Calculated properties

At the r²SCAN level, Tl$_5$Mn$_3$Cl$_{12}$ [#189] shows a Curie temperature of 67 K.

According to r²SCAN, Ca$_2$RhRuO$_6$ [#14] has a Curie temperature of 63 K, a mean field temperature of 87 K, a Curie Weiss temperature of 87 K, a magnon bandwidth of 27 meV, a spin wave stiffness of 55 meV Å² and an exchange stiffness of 0.58 pJ/m.

According to r²SCAN, Sr$_3$BiO$_6$ [#148] has a Curie temperature of 83 K, a mean field temperature of 115 K, a Curie Weiss temperature of 115 K and a magnon bandwidth of 525 meV.

At the r²SCAN level, V$_2$MoO$_6$ [#136] shows a Curie temperature of 452 K, a mean field temperature of 529 K, a Curie Weiss temperature of 529 K and a magnon bandwidth of 202 meV.

According to r²SCAN, V4Ru5Ga [P4/mmm] has a Curie temperature of 248 K, a mean field temperature of 314 K, a Curie Weiss temperature of 308 K and a magnon bandwidth of 457 meV.

At the r²SCAN level, Ca$_6$InO$_8$ [#225] shows a Curie temperature of 93 K, a mean field temperature of 159 K, a Curie Weiss temperature of 159 K and a magnon bandwidth of 687 meV.

At the r²SCAN level, Ta$_4$FeRh [#124] shows a Curie temperature of 254 K, a mean field temperature of 454 K, a Curie Weiss temperature of 454 K and a magnon bandwidth of 493 meV.

At the r2SCAN+U level, FeTi$_2$O$_2$(PO$_4$)$_2$ [#14] shows a Curie temperature of 0.42 K, a mean field temperature of 0.85 K, a Curie Weiss temperature of 0.85 K, a magnon bandwidth of 0.27 meV, a spin wave stiffness of 0.23 meV Å² and an exchange stiffness of 0.00 pJ/m.

At the r²SCAN level, Ca2CuRuO6 [C2] shows a Curie temperature of 201 K and a magnon bandwidth of 125 meV.

According to r2SCAN+U, Tl$_2$WF$_6$ [#14] has a Curie temperature of 0.37 K, a mean field temperature of 0.55 K, a Curie Weiss temperature of 0.55 K, a magnon bandwidth of 0.30 meV, a spin wave stiffness of 0.62 meV Å² and an exchange stiffness of 0.00 pJ/m.

At the r2SCAN+U level, NASICON-type Li$_3$Fe$_2$(PO$_4$)$_3$ shows a Curie temperature of 32 K, a mean field temperature of 41 K, a Curie Weiss temperature of -49 K and a magnon bandwidth of 4.4 meV.

According to r²SCAN, Cs$_3$K$_2$ScF$_9$ [#164] has a Curie temperature of 50 K, a mean field temperature of 133 K, a Curie Weiss temperature of 133 K and a magnon bandwidth of 336 meV.

According to r²SCAN, KReCl$_6$ [#216] has a Curie temperature of 227 K, a mean field temperature of 288 K, a Curie Weiss temperature of 288 K and a magnon bandwidth of 103 meV.

According to r²SCAN, RuZn$_2$ [#141] has a Curie temperature of 396 K, a mean field temperature of 539 K, a Curie Weiss temperature of 539 K and a magnon bandwidth of 481 meV.

According to r²SCAN, CaCrNiP$_2$ [#119] has a Curie temperature of 751 K, a mean field temperature of 1150 K, a Curie Weiss temperature of 1150 K and a magnon bandwidth of 724 meV.

At the r2SCAN+U level, MoSi$_2$O$_6$ [#15] shows a Curie temperature of 17 K, a mean field temperature of 35 K, a Curie Weiss temperature of 35 K, a magnon bandwidth of 17 meV, a spin wave stiffness of 17 meV Å² and an exchange stiffness of 0.12 pJ/m.

According to r²SCAN, Ag$_2$TcF$_8$ [#12] has a Curie temperature of 160 K, a mean field temperature of 254 K, a Curie Weiss temperature of -71 K and a magnon bandwidth of 390 meV.

According to r²SCAN, MgV$_5$Ru$_6$ [#71] has a Curie temperature of 154 K, a mean field temperature of 179 K, a Curie Weiss temperature of 170 K and a magnon bandwidth of 395 meV.

According to r²SCAN, TiCoPdZn [#99] has a Curie temperature of 290 K, a mean field temperature of 359 K, a Curie Weiss temperature of 359 K and a magnon bandwidth of 302 meV.

At the r2SCAN+U level, Tl3WF6 [C2/m] shows a Curie temperature of 1.6 K, a mean field temperature of 2.1 K, a Curie Weiss temperature of 2.1 K, a magnon bandwidth of 0.53 meV, a spin wave stiffness of 2.2 meV Å² and an exchange stiffness of 0.01 pJ/m.

At the r2SCAN+U+rVV10 level, KCaCrBr6 [P-31c] shows a Curie temperature of 3.5 K, a mean field temperature of 4.4 K, a Curie Weiss temperature of 4.4 K, a magnon bandwidth of 1.0 meV, a spin wave stiffness of 6.9 meV Å² and an exchange stiffness of 0.03 pJ/m.

At the r2SCAN+U level, CaFeV(P$_2$O$_7$)$_2$ [#1] (remark: Some of its fitted couplings may be false, so none of these values can be relied on) shows a Curie temperature of 5.4 K, a mean field temperature of 13 K and a Curie Weiss temperature of -10 K.

At the r2SCAN+U+rVV10 level, KMgCrBr$_6$ [#163] shows a Curie temperature of 4.2 K, a mean field temperature of 6.0 K, a Curie Weiss temperature of 6.0 K, a magnon bandwidth of 1.5 meV, a spin wave stiffness of 6.8 meV Å² and an exchange stiffness of 0.03 pJ/m.

When YbNi2 (Fd-3m) is measured, the Curie temperature is 9 K (for Yb, of the Yb moments, by SQUID magnetometry, on a polycrystal). At the r²SCAN level, cubic Laves phase YbNi$_2$ shows a Curie temperature of 103 K, a mean field temperature of 115 K, a Curie Weiss temperature of 115 K and a magnon bandwidth of 247 meV.

At the r2SCAN+U level, SnV$_3$O$_8$ [#8] shows a Curie temperature of 196 K, a mean field temperature of 375 K, a Curie Weiss temperature of 359 K, a magnon bandwidth of 343 meV, a spin wave stiffness of 263 meV Å² and an exchange stiffness of 2.2 pJ/m.

According to r2SCAN+rVV10, RbCrSnTe3 [P21/m] has a Curie temperature of 83 K, a mean field temperature of 381 K, a Curie Weiss temperature of 381 K and a magnon bandwidth of 101 meV.

At the r²SCAN level, KMn(CN)$_3$ [#14] shows a Curie temperature of 127 K, a mean field temperature of 185 K, a magnon bandwidth of 117 meV, a spin wave stiffness of 212 meV Å² and an exchange stiffness of 1.4 pJ/m.